First-principles data

According to r²SCAN, SrCa2V2O8 (space group R-3, rhombohedral) has an electron mass (in the ab plane) of 6.3 m_e and an electron mass (along c) of 5.4 m_e.
According to HSE06, Ba2TiMoO6 (space group I4/mmm, tetragonal) has a sizes of the largest moments within atomic spheres (Mo) of 1.01 μB.
At the r²SCAN level, Te2O5 (space group P21) (remark: signs depend on the cell's orientation) shows an electrons' part of the Pockels coefficient (r22) of 2.45 pm/V, an electrons' part of the Pockels coefficient (r43) of 2.29 pm/V, an electrons' part of the Pockels coefficient (r32) of 1.96 pm/V, an electrons' part of the Pockels coefficient (r41) of -2.16 pm/V, an electrons' part of the Pockels coefficient (r63) of -2.25 pm/V and an electrons' part of the Pockels coefficient (r52) of -2.04 pm/V.
At the r²SCAN level, SrAg3Al2 (space group Pnma, orthorhombic) shows a mean Bader basin volume (Sr) of 21.3 Å³, a mean Bader basin volume (Ag) of 27.3 Å³ and a mean Bader basin volume (Al) of 13.0 Å³.
According to r²SCAN, a Pb-on-Hf substitution (Pb(Hf)) (site 2 of 2) in Hf3Ta2NbC6 (space group P-3m1, trigonal) (1 in every 9 substituted) has a density of states within about 0.4 eV of the Fermi level of 0.277 states/eV per atom.
According to r²SCAN, the 119Sn Mössbauer parameters of CoPtSnO6 (space group P42nm, tetragonal) has an isomer shift against CaSnO3 or SnO2 (Sn) of 0.24 mm/s, a quadrupole splitting (Sn) of -0.68 mm/s, a field gradient Vzz (Sn) of 8.15 ×10²¹ V/m² and a field gradient's asymmetry (Sn) of 0.22.
According to r²SCAN, Li3SmDy2Se6 (space group C2/m, monoclinic) has an electron effective mass of 0.44 electron masses.
According to r2SCAN+rVV10, bismuth(III) selenide (Bi2Se3) (space group P-3m1, trigonal) (300 K) has a frequency below which heat is carried in 100 nm grains (50%) of 33 cm-1 and a frequency below which heat is carried in 100 nm grains (90%) of 111 cm-1.
At the r2SCAN with HSE06 band edges level, Ge on P's site in BaP10 (space group Cmc21) (site 4a at 0 0.41 0.22) shows a zero phonon line (electron capture at charge 0) of 1.11 eV, a relaxation energy (electron capture at charge 0) of 0.34 eV, a mean phonon energy (electron capture at charge 0) of 24 meV, a lower bound on the Huang Rhys factor (electron capture at charge 0) of 14.2, a classical barrier to nonradiative capture (electron capture at charge 0) of 0.44 eV and an emission peak if radiative (electron capture at charge 0) of 0.77 eV.
According to HSE06, Ba2YInSe5 (space group Cmc21, orthorhombic) has a lattice constant a of 4.278 Å, a lattice constant b of 19.017 Å and a lattice constant c of 13.436 Å. When it is measured, a = 4.252, b = 18.74, c = 13.271 Å (153 K, diffraction, on the paper's own axes).
According to r2SCAN+DMFT at 600 K with a fixed double counting, paramagnetic, La2Fe2GaGe3 (space group P1, triclinic) (double counting: fixed, bands: r2scan, kelvin: 600) has a paramagnet's gap by DMFT of 0.0 eV, a paramagnet's largest lasting local moment along one axis by DMFT of 1.34 μB and a largest instantaneous local moment along one axis by DMFT of 2.17 μB.
At the r²SCAN level, CrRhAs (space group P-62m, hexagonal) shows a reflectance (450 nm) of 46 %, a reflectance (550 nm) of 50 %, a reflectance (633 nm) of 50 % and a reflectance (650 nm) of 50 %.
According to LDA, the (110) facet of RhInBi (space group F-43m, cubic) (20.5-Å-thick slab) (remark: doubtful: it includes the strain energy of another functional's geometry) has a surface energy of 0.93 J/m².
According to r²SCAN, PtSnTe (space group Pca21, orthorhombic) has a volume of 23.4 Å³ per atom.
According to RPBE, the (130) facet of CuCo2O3 (space group Immm, orthorhombic) (remark: relaxed again into space group C2/m) has an adsorption energy of H by RPBE of -0.52 eV.
According to r²SCAN, Ba3Pd7In2 (space group R-3m, rhombohedral) has a unscreened plasma energy of free electrons of 3.19 eV, a least unscreened plasma energy over polarisations of 2.69 eV, a lowest plasmon of 20.07 eV, a sunlight absorbed by an opaque piece of 46 %, a daylight through a 10 nm film of 28 % and a width of hyperbolic range of 0.00 eV.
At the r²SCAN level, Na2LiRhH6 (space group P-3m1, trigonal) shows a quadrupole coupling size (Li) of 0.301 MHz, a highest NQR line (Li) of 0.151 MHz, a field gradient Vzz (Rh) of 2.06 ×10²¹ V/m², a field gradient's asymmetry (Rh) of 0.00, a field gradient Vzz (H) of 0.98 ×10²¹ V/m² and a field gradient's asymmetry (H) of 0.21.
According to r2SCAN+rVV10, RbAgCdSe2 (space group Cmme, orthorhombic) has a computed band gap of 1.82 eV.
According to r²SCAN, ZrIrPdGa (space group F-43m, cubic) has a unscreened plasma energy of free electrons of 4.57 eV, a lowest plasmon of 14.78 eV, a sunlight absorbed by an opaque piece of 47 %, a daylight through a 10 nm film of 35 % and a mean interband ε2 from 800 to 2500 nm of 34.
According to r²SCAN, ScCoP (space group P21/m, monoclinic) has a magnetic moment of 0.25 μB per atom.
According to r²SCAN, Hf6In5Sb (space group Cmmm, orthorhombic) has a nearest neighbours (In–In) of 3.00 Å, a nearest neighbours (Hf–In) of 3.07 Å and a nearest neighbours (Hf–Sb) of 3.07 Å.
At the r2SCAN+rVV10 level, Na2LaBiSe4 (space group P2/m, monoclinic) shows a formation energy of -1.43 eV per atom.
According to r²SCAN, Ti2BC (space group Cmcm, orthorhombic) has a unscreened plasma energy of free electrons of 3.77 eV, a least unscreened plasma energy over polarisations of 3.08 eV, a lowest plasmon of 11.95 eV, a sunlight absorbed by an opaque piece of 50 %, a daylight through a 10 nm film of 23 % and a width of hyperbolic range of 0.00 eV.
According to HSE06+BSE, ZrO2 (space group Pca21) (-3% biaxial strain in the (010) plane) has a binding energy of the lowest direct exciton of 0.552 eV, an energy of the lowest bright exciton of 5.301 eV and a refractive index at 589 nm with excitons of 2.349. Measurements on unstrained ZrO2 (phase not stated) find a refractive index of 2.19 (average index).